compound	symmetry	method	V(300 K) [Å3/atom]	density at 300 K [g/cm3]	static-lattice bulk modulus [GPa]	measured
GdVO4 (gadolinium orthovanadate)	I41/amd, tetragonal	r²SCAN	13.84	5.44	132	volume 13.63 Å³/atom (diffraction), density 5.48 g/cm³ (zircon, single crystal), bulk modulus 114.6 GPa (powder, ultrasonic measurements)